Simulation summary

hexagonal SbTl3Zr5 (P6_3/mcm, No. 193) was studied in a learned potential, at 300 K with vibrations, on a structure that the potential relaxed and DFT didn't, where its vibrationally corrected equilibrium volume at 300 K (machine learning interatomic potential) equals 22.50 A^3/atom. Within a learned potential, at 300 K with vibrations, on a structure that the potential relaxed and DFT didn't, tetragonal CsKPb2Tl2 (P4mm, No. 99) is found to have a vibrationally corrected equilibrium volume at 300 K (machine learning interatomic potential) of 38.25 A^3/atom. Within a learned potential, at 300 K with vibrations, on a structure that the potential relaxed and DFT didn't, cubic GeMgRh2 (Fm-3m, No. 225) is found to have a vibrationally corrected equilibrium volume at 300 K (machine learning interatomic potential) of 13.78 A^3/atom. Within a learned potential, at 300 K with vibrations, on a structure that the potential relaxed and DFT didn't, Li2NiO2 (P-3m1) is found to have a vibrationally corrected equilibrium volume at 300 K (machine learning interatomic potential) of 8.37 A^3/atom. Measurements on Li2NiO2 (Immm) find a volume of 9.39 Å³/atom (diffraction). hexagonal Cd2Lu (P6/mmm, No. 191) was studied in a learned potential, at 300 K with vibrations, on a structure that the potential relaxed and DFT didn't, where its vibrationally corrected equilibrium volume at 300 K (machine learning interatomic potential) equals 23.09 A^3/atom. monoclinic Cu3P8Si5 (C2, No. 5) was studied in a learned potential, at 300 K with vibrations, on a structure that the potential relaxed and DFT didn't, where its vibrationally corrected equilibrium volume at 300 K (machine learning interatomic potential) equals 17.80 A^3/atom. Within a learned potential, at 300 K with vibrations, on a structure that the potential relaxed and DFT didn't, hexagonal Bi3Nb2NiZr3 (P6_3/mcm, No. 193) is found to have a vibrationally corrected equilibrium volume at 300 K (machine learning interatomic potential) of 20.36 A^3/atom. Within a learned potential, at 300 K with vibrations, on a structure that the potential relaxed and DFT didn't, orthorhombic AlB4Ni4 (Immm, No. 71) is found to have a vibrationally corrected equilibrium volume at 300 K (machine learning interatomic potential) of 8.74 A^3/atom. Within a learned potential, at 300 K with vibrations, on a structure that the potential relaxed and DFT didn't, tetragonal B2GaIr5Zn2 (P4/mbm, No. 127) is found to have a vibrationally corrected equilibrium volume at 300 K (machine learning interatomic potential) of 12.67 A^3/atom. Zr3Ti2Sn4 (P63/mcm) was studied in a learned potential, at 300 K with vibrations, on a structure that the potential relaxed and DFT didn't, where its vibrationally corrected equilibrium volume at 300 K (machine learning interatomic potential) equals 20.92 A^3/atom.